DFT results

## MgPb<sub>3</sub>Se<sub>4</sub> (Pm-3m)
PET-OMat-S (machine-learned potential) results
shear modulus (Hill average): 25.86 GPa
Young's modulus (Hill average): 65.95 GPa
highest zone-centre vibration of the computed cell: 98.40 cm⁻¹
Poisson's ratio (Hill average): 0.275
longitudinal speed of sound in a polycrystal: 3.435 km/s
transverse speed of sound in a polycrystal: 1.913 km/s

## MoAg<sub>2</sub> (Immm), in the MoPt<sub>2</sub> lattice
PBEsol results
density of states within about 0.2 eV of the Fermi level: 1.055 states/eV per atom
mean Fermi velocity: 3.042 10⁵ m/s
spin polarisation near the Fermi level: 8.55 %
largest spin moment on one atom: 0.423 μB

## Ca4CoO5 (C2/m)
r2SCAN+U+rVV10 results
remark: the magnetic order is undecided
largest atomic moment: 2.67 μB
magnetisation: 0.27 T
lead of parallel spins over the best other order: 0.0 meV per magnetic atom

## CsKMnH<sub>6</sub> (F-43m)
AM05 results
remark: doubtful
hole mass (harmonic mean over directions): 1.749 m_e

## Ga<sub>2</sub>BAs<sub>2</sub>Sb (I-4m2)
PBEsol results
remark: without LO-TO splitting
top optical phonon: 550 cm⁻¹

## sodium antimony disulfide (Pm)
r2SCAN results
net moment: 0.00 μB per atom

## Ga2AlP2As (I-4m2)
PBEsol results
remark: without LO-TO splitting
top optical phonon: 429 cm⁻¹

## CaMgTi<sub>2</sub>O<sub>6</sub> (P2<sub>1</sub>/m)
r2SCAN results
net moment: 0.00 μB per atom

## tetracobalt nitride (Pm-3m)
PBE results
energy of formation: 0.09 eV per atom

## CeYb4O5 (I4/m)
r2SCAN results
net moment: 0.10 μB per atom

## NiRu<sub>3</sub>Rh<sub>2</sub> (P-62m)
r2SCAN results
density: 11.96 g/cm³
energy above competing phases: 97 meV/atom
cohesive energy: 5.65 eV/atom
states at Fermi level: 1.20 per eV per atom

## Mo<sub>2</sub>IrCu (P4mm)
r2SCAN results
density: 12.92 g/cm³
mean distance to the nearest neighbour: 2.632 Å
lattice constant a: 3.195 Å
lattice constant c: 5.636 Å
mean distance from the Ir site to its 14 nearest neighbours: 2.838 Å

## sodium chloride, at 8 gigapascals
PET-OMat-S (machine-learned potential) results
volume: 18.7 Å³ per atom
measured: NaCl (Fm-3m) at ambient pressure: volume = 22.43 Å³/atom (298 K, diffraction)

## LaBiTe3 (C2/m)
r2SCAN+rVV10 results
density: 6.44 g/cm³
energy above competing phases: 92 meV/atom
cohesive energy: 3.84 eV/atom

## Al4PAs2Sb (P3m1), Ge substituting for P, 1 in 4
PBE results
calculated widest gap near the Fermi level: 0.680 eV
calculated gap between filled and empty levels: 0.000 eV

## MoCrReB<sub>6</sub> (P3m1)
r2SCAN results
largest atomic moment: 0.39 μB
magnetisation: 0.00 T
size of the spin polarisation at Fermi level: 0.0 %
lead of parallel spins over the best other order: -4 meV per magnetic atom

## Ta3C2N (R-3m), neutral N vacancy
r2SCAN results
energy of a vacancy of the most electronegative element: 2.10 eV
change of the net moment by a vacancy: 0.00 μB

## Tl<sub>3</sub>OBr (Pnma), spin-restricted
r2SCAN+rVV10 results
energy of formation: -0.61 eV per atom

## IrCu (P-6m2)
PET-MAD-S 1.6 (machine-learned potential) results
lowest optical phonon at the zone centre (negative if imaginary): 111.5 cm⁻¹

## sodium tellurite (P2<sub>1</sub>/c)
r2SCAN results
lattice thermal conductivity in its best direction at 300 K by the Boltzmann equation in r2SCAN: 1.96 W/(m K)
free path beyond which half of the heat is carried at 300 K by the Boltzmann equation in r2SCAN: 15.2 nm
mean lattice thermal conductivity with one isotope of each element at 300 K by the Boltzmann equation in r2SCAN: 1.86 W/(m K)
share of the heat-carrying phonons' scattering that is by four-phonon collisions at 300 K by the Boltzmann equation in r2SCAN: 12 %

## Lu2Mg2Co15 (P-3m1)
r2SCAN results
volume: 13.2 Å³ per atom

## brucite Mg(OH)2 (P-3m1)
r2SCAN results
net moment: 0.00 μB per atom

## Ag<sub>2</sub>CuSn (I-4m2)
PBEsol results
remark: without LO-TO splitting
top optical phonon: 167 cm⁻¹

## LiB<sub>6</sub>C (Amm2)
r2SCAN results
net moment: 0.00 μB per atom